Calculated properties

According to Boltzmann transport with scattering in proportion to the density of states (r²SCAN's bands fitted to HSE06's, with spin-orbit coupling), BiGeTe3 (R-3) (temperature: 900, bands: hse06) has a Seebeck coefficient α (no doping, 900 K, 1/τ ∝ DOS) of -212 μV K⁻¹.

According to r2SCAN, the Sc-Mn-Ga compound Sc₂Mn₃Ga (#166) (under 5 GPa pressure) has a V/N of 13.9 Å^3/atom.

According to r²SCAN+rVV10, Na₃Br₂Cl (#71) has a Br-site Vzz of -0.81 ×10²¹ V/m², an electric field gradient asymmetry η at the bromine nucleus of 0.73, an absolute value of eQV_zz/h at the bromine nucleus of 6.04 MHz, a Br NQR frequency ν_NQR (highest line) of 3.28 MHz, a Cl-site Vzz of 0.65 ×10²¹ V/m² and an electric field gradient asymmetry η at the chlorine nucleus of 0.69.

At the PBE level, NaH₃Se₂O₆ (#14) shows a V/N of 13.1 Å^3/atom.

According to r2SCAN, the Y-Co-Cu compound Y₄CoCu₃ (#6) has a V/N of 21.2 Å^3/atom.

At the r²SCAN+rVV10 level, europium indium phosphide (Eu₃In₂P₄) (#58) shows a shear modulus of 35.4 GPa, a modulus of elasticity of 87.1 GPa, a Poisson's ratio of 0.23, a crystal density of 6.03 g/cc, an inverse volume compressibility of 51.7 GPa and a universal anisotropy of 0.60. When it is measured, the density is 5.836 g/cm³ (orthorhombic, 90 K, calculated from X-ray cell).

According to r2SCAN, PdAgGa3 (C2/m) has a (ρλ)_max (worst transport axis) of 20.0 ×10⁻¹⁶ Ω m².

According to r2SCAN, BaPd4SnAs2 (P4/mmm) has a width of the photon-energy range with hyperbolic dispersion of 0.00 eV and an average interband contribution to Im(ε) in the 800–2500 nm range of 32.

According to r2SCAN, TlInGeF₆ (#156) has a Bader volume averaged over Tl sites of 27.6 Å^3, a Bader volume averaged over In sites of 26.3 Å^3, a Bader volume averaged over Ge sites of 5.5 Å^3 and a Bader volume averaged over F sites of 14.2 Å^3.

According to r²SCAN+rVV10, ZrO₂(110) [Fm3̄m] on top of SrCO₃(101) [Pnma] has an interfacial work of separation of 1.02 J/m^2, a closest atomic contact across the interface of 2.26 Å and an interfacial dipole energy of 1.16 eV.

According to r2SCAN, Na₅Tb₄Si₄O₁₆F (#82) has a bulk modulus K of 117 GPa.

At the r²SCAN+rVV10 with HSE06 band edges level, the V₂O₅(001) [P2₁/m]/ZrO₂(101) [P4₂/nmc] heterojunction shows a VBM of V₂O₅ relative to ZrO₂ of -1.42 eV and a CBM of V₂O₅ relative to ZrO₂ of -4.28 eV.

At the r2SCAN level, tantalum niobium phosphide (TaNbP) (#62) shows an absolute value of eQV_zz/h at the niobium nucleus of 8.54 MHz, a Nb NQR frequency ν_NQR (highest line) of 1.42 MHz, a P-site Vzz of 2.67 ×10²¹ V/m² and an electric field gradient asymmetry η at the phosphorus nucleus of 0.38.

According to r2SCAN, yttrium gold oxide (Y₃AuO₆) (#2) has a Bader volume averaged over Y sites of 12.4 Å^3, a Bader volume averaged over Au sites of 17.5 Å^3 and a Bader volume averaged over O sites of 13.5 Å^3.

At the r²SCAN with HSE06 band edges level, N on S's site in AgCuHgGeS4 (I-4) shows an unpaired electron number in the q = +2 state of 1, an unpaired electron number in the q = +1 state of 0.00 and an unpaired electron number in the q = -1 state of 0.00.

According to HSE12s, lanthanum zinc germanide (LaZnGe₂) (#63) has a calculated energy gap of 0.00 eV.

At the rSCAN level, SrPdCu4 (P-6m2) (remark: doubtful: the k-mesh, or the interpolation on it, may be too coarse) shows an electronic DOS in a window of about ±0.2 eV centered on the Fermi energy of 0.284 states/eV per atom.

According to SOGGA, thallium iodide (TlI) (#225) (remark: without LO-TO splitting) has an ω_max(Γ) of 57 1/cm. Experiment gives TlI (CsCl type, Pm-3m) a zone-centre TO phonon of 52 cm⁻¹.

At the HSE06 level, a (100)-oriented film of Ti-Pt-In compound Ti₂Pt₂In (~7 Å thick, indexed on the ordered crystal's axes, outermost Pt replaced by Au) shows a calculated energy gap of 0.00 eV.

At the r2SCAN level, magnesium platinum boride (MgPt₆B₃) (#8) shows an ε1 at 633 nm of -4.8 and an ε″(633 nm) of 24.

At the r²SCAN+rVV10 level, Au(110) [Fm3̄m] on top of RbAu(110) [Pm3̄m] (remark: this method failed a lab check: work of separation) shows an interfacial work of separation of 1.39 J/m^2.

According to r2SCAN, nickel boride (Ni₂B) (#140) has a V/N of 8.6 Å^3/atom. Measurements on it find a volume of 8.82 Å³/atom (diffraction).

According to r²SCAN+SOC, Sr2PdTiO6 (I4/m) (remark: The undoped crystal's own electrons and holes change the coefficient by 10 μV/K or more up to 10¹⁸ per cm³ at 600 K and up to 10¹⁹ at 900 K, and the second set's often at heavier doping and lower temperature too. Those values, of which some even have their sign reversed, hang on the gap, and on giving electrons and holes the same relaxation time. r2SCAN usually makes a gap too narrow. HSE06 gives these bands a gap of 2.27 eV) has an electrical conductivity per relaxation time σ/τ of the undoped material at 600 K of 0.0019 ×10¹⁸ per Ω m s and an electrical conductivity per relaxation time σ/τ of the undoped material at 900 K of 0.088 ×10¹⁸ per Ω m s.

At the r2SCAN level, the Sc-Ir compound Sc₂Ir (#62) shows a number of 3d electrons per scandium atom in filled states of 1.8, a centre of gravity of the occupied Sc 3d states with respect to the Fermi energy of -2.14 eV, a number of 5d electrons per iridium atom in filled states of 8.2 and a centre of gravity of the occupied Ir 5d states with respect to the Fermi energy of -2.87 eV.

According to r²SCAN+U, LiPbMnCl6 (P-31c) has a centre of gravity of the occupied Cl 3p states with respect to the Fermi energy of -2.19 eV.

At the r2SCAN level, the Mg-Zr-Pt compound MgZrPt (#62) shows an absolute value of eQV_zz/h at the zirconium nucleus of 9.64 MHz and a Zr NQR frequency ν_NQR (highest line) of 2.85 MHz.

According to r2SCAN, the Mg-Ir-Cu-Sn compound MgIrCuSn (#216) has a number of 5d electrons per iridium atom in filled states of 8.5, a centre of gravity of the occupied Ir 5d states with respect to the Fermi energy of -2.70 eV, a number of 3d electrons per copper atom in filled states of 9.8, a centre of gravity of the occupied Cu 3d states with respect to the Fermi energy of -3.50 eV, a number of 5s electrons per tin atom in filled states of 1.4 and a centre of gravity of the occupied Sn 5s states with respect to the Fermi energy of -8.85 eV.

According to HSE06, bismuth magnesium gallium sulfide (BiMgGaS₄) (#74) has a calculated energy gap of 0.58 eV.

According to r2SCAN, the La-Mg-Ni-Ga compound LaMgNi₂Ga₂ (#164) (under 9 GPa pressure) has a lowest optical phonon frequency at Γ (imaginary shown as negative) of 105.4 1/cm.

At the r²SCAN+rVV10 level, Co(C₂H₈N₂)(C₂O₄) (#2) shows a valence-band effective DOS at 300 K of 3e+21 per cm³ and an E(VB) − E(VB−1) in the spin channel of the valence-band maximum of 0.03 eV.

At the r²SCAN with HSE06 band edges level, chlorine replacing fluorine (Cl_{F}) in trigonal K₂GeF₆ (remark: further charges may be stable) shows an unpaired electron number in the q = +2 state of 0.00, an unpaired electron number in the q = +1 state of 1 and an unpaired electron number in the q = 0 state of 0.00.

According to HSE06, Ce₆ZnSi₂S₁₄ (#143) has a calculated energy gap of 2.74 eV. As measured, Ce6ZnSi2S14 (hexagonal, P63) has a band gap of 1.8 eV.